With r2SCAN+rVV10, we obtain for F-43m GaAs(110) on Pnnm FeAs2(010) a work of separation of 0.827 J/m², a shortest distance across of 2.43 Å and an interface dipole of -0.525 eV. Calculations on Sr₇CaMn₃Ti₅O₂₄ (Cm, No. 8) with r2SCAN+U yield a formation energy of -3.10 eV/atom. Calculations on a Zn self-interstitial (Znᵢ) in ZnTe (zinc telluride) with r2SCAN+rVV10 with HSE06 band edges yield a zero phonon line (hole capture at charge 0) of 1.19 eV, a relaxation energy (hole capture at charge 0) of 0.18 eV, a mean phonon energy (hole capture at charge 0) of 19 meV, a lower bound on the Huang Rhys factor (hole capture at charge 0) of 9.4, a classical barrier to nonradiative capture (hole capture at charge 0) of 1.43 eV and an emission peak if radiative (hole capture at charge 0) of 1.01 eV. Calculations on h-holmium manganite with HSEsol (remark: 4f levels left out) yield a calculated least direct gap of 2.64 eV. In experiments on it, the optical gap is 1.35 eV (powder, absorption edge).